{"compound": "KDy2CuO4", "space_group": "P63/mmc", "method": "r²SCAN+U", "V/N [Å3/atom]": 15.7}
{"compound": "MgAl2Se2S2", "space_group": "R-3m", "method": "HSE06", "calculated energy band gap [eV]": 3.24}
{"compound": "Ru2Si/Si(111) metal-semiconductor junction, with interfacial Ca", "method": "r²SCAN with HSE06 band edges", "remark": "this method failed its lab check", "n-type Schottky barrier [eV]": 0.38, "p-type Schottky barrier [eV]": 0.74}
{"compound": "C16H20CuMo6N6O22", "space_group": "P-1", "method": "r²SCAN+rVV10", "occupation n_2p per O atom": 4.8, "occupied O 2p band center relative to the valence band maximum [eV]": -3.42, "occupation n_2p per N atom": 3.2, "occupied N 2p band center relative to the valence band maximum [eV]": -6.23, "occupation n_1s per H atom": 0.5, "occupied H 1s band center relative to the valence band maximum [eV]": -7.03}
{"compound": "Re4LaGeSi", "space_group": "No. 38", "method": "r2SCAN", "ε_1 at 633 nm": 14, "imaginary part of the dielectric function at 633 nm": 13}
{"compound": "Al4AuLaSi2", "space_group": "No. 166", "method": "r2SCAN", "ρλ product along the least favorable axis [×10⁻¹⁶ Ω m²]": 78.2}
{"compound": "Ru3Co", "space_group": "No. 194", "method": "r2SCAN", "B_0 [GPa]": 288}
{"compound": "NaBaBr3", "space_group": "Pnma", "method": "r2SCAN", "E_f [eV per atom]": -2.23}
{"compound": "MnTlRbBr6", "space_group": "No. 163", "method": "r²SCAN + SOC", "spin-only saturation magnetization μ₀M_s [T]": 0.11}
{"compound": "SnNa4Se4", "space_group": "No. 114", "method": "r²SCAN+rVV10", "B_0 [GPa]": 25}
{"compound": "cubic HfO2(110) covered by Mo5Si3(110)", "method": "r²SCAN+rVV10", "remark": "this method failed a lab check: work of separation", "work of separation W_sep [J/m2]": 1.92}
{"compound": "TaS2H", "space_group": "R3m", "system": "sheet, 1 layer", "method": "TASK", "E_vac − E_CBM [eV]": 3.75}
{"compound": "Ti3C2", "space_group": "No. 164", "system": "spin polarisation off", "method": "r2SCAN", "density [g cm⁻³]": 4.61, "cohesion energy [eV per atom]": 6.70, "DOS at the Fermi level [per eV per atom]": 0.589}
{"compound": "Al4GaSc3N8", "space_group": "No. 8", "system": "-1% equibiaxial strain in (010)", "method": "GW (G0W0@r²SCAN)", "calculated energy band gap [eV]": 4.52}
{"compound": "InMnVBr6", "space_group": "P312", "method": "PBEsol", "calculated energy band gap [eV]": 0.00}
{"compound": "Ni3SeO5", "space_group": "No. 146", "method": "optB88-vdW", "remark": "doubtful: it includes the strain energy of another functional's geometry", "E_f [eV per atom]": -0.73}
{"compound": "Ga6HfSc2", "space_group": "No. 191", "method": "r2SCAN", "E_f [eV per atom]": -0.54}
{"compound": "YCu5(10-10) covered by Zr2Ni(101)", "method": "r²SCAN+rVV10", "work of separation W_sep [J/m2]": 3.38, "closest atomic contact across the interface [angstrom]": 2.46, "contact potential difference Φ(film) − Φ(substrate) [eV]": -0.75}
{"compound": "Ce2LaGeN5", "space_group": "No. 140", "method": "r2SCAN", "electron effective mass m* [m0]": 12.00}
{"compound": "AuSn", "space_group": "I4/mmm", "method": "r2SCAN", "E_f [eV per atom]": -0.04, "measured": "AuSn (P63/mmc): formation enthalpy -30.51 kJ/mol (273 K, liquid-metal solution calorimetry)"}
{"compound": "AlSb(100) covered by LaPd3(100), lattice match 2", "method": "r²SCAN+rVV10", "closest atomic contact across the interface [angstrom]": 2.51, "interface dipole (ID) [eV]": -0.158}
{"compound": "CsPt(SO4)2", "space_group": "P-1", "system": "at 300 K", "method": "r2SCAN", "median velocity of the phonons responsible for heat conduction [km s⁻¹]": 1.6, "thermal-conductivity-weighted median phonon lifetime [ps]": 3.5}
{"compound": "AlGaZn2", "space_group": "No. 12", "system": "-1.2% equibiaxial strain in (001)", "method": "PBEsol", "V/N [Å3/atom]": 15.2}
{"compound": "InKGe", "space_group": "No. 129", "method": "r2SCAN", "CIELAB lightness L*": 76, "CIE 1976 a* coordinate": -1, "CIELAB b*": 8, "C*_ab": 8}
{"compound": "Ni2V2O7", "space_group": "P21/c", "method": "r²SCAN+U", "ΔE_hull [meV atom⁻¹]": 0.0, "density [g cm⁻³]": 4.40}
{"compound": "BaAg2SiSeS3", "space_group": "P1", "method": "r2SCAN", "electron Fröhlich parameter α_e": 1.23, "binding energy of the electron polaron [meV]": 26, "polaron-renormalized electron effective mass [m0]": 0.34, "Fröhlich polaron coupling constant for holes": 1.56, "hole-polaron binding energy E_b [meV]": 34, "polaron-renormalised hole mass [m0]": 0.59}
{"compound": "C12H8Br2CoN4", "space_group": "Pnnm", "method": "r²SCAN+rVV10", "n-type DOS effective mass [m0]": 15, "effective density of states at the conduction band edge at 300 K [cm⁻³]": 1.5e+21, "splitting between the lowest CB and the next like-spin CB [eV]": 0.00, "energy separation to the opposite-spin conduction band minimum [eV]": 0.07, "effective mass of holes [m0]": 3.7, "effective hole mass for density of states calculations [m0]": 2.5}
{"compound": "UPaCaS6", "space_group": "No. 163", "method": "r²SCAN+rVV10", "spontaneous magnetization [T]": 0.049}
{"compound": "RuBiAsO", "space_group": "P4/nmm", "method": "r2SCAN", "Ru 4d partial density of states at the Fermi level per eV per Ru atom": 0.84, "Bi 6s partial density of states at the Fermi level per eV per Bi atom": 0.005, "Bi 6p partial density of states at the Fermi level per eV per Bi atom": 0.099, "As 4s partial density of states at the Fermi level per eV per As atom": 0.021, "As 4p partial density of states at the Fermi level per eV per As atom": 0.19, "O 2p partial density of states at the Fermi level per eV per O atom": 0.039}
{"compound": "AlInZr", "space_group": "No. 141", "method": "r2SCAN", "unscreened free-carrier plasma energy ħω_p [eV]": 3.49, "unscreened plasma energy (minimum over polarisation directions) [eV]": 3.05, "position of the lowest plasmon resonance [eV]": 14.46, "solar absorptance of an opaque sample [%]": 44, "T_vis of a 10 nm film [%]": 21, "spectral extent of optical hyperbolicity [eV]": 0.00}
{"compound": "TiGeO4", "space_group": "No. 14", "method": "PBEsol", "E_f [eV per atom]": -2.43}
{"compound": "MgAl2O4", "space_group": "Cmcm", "system": "F on O's site, site 4c at 0 0.45 0.25, in the growth that favours it most", "method": "r²SCAN with HSE06 band edges", "remark": "further charges may be stable", "formation energy (E_F = E_g/2) [eV]": -0.04}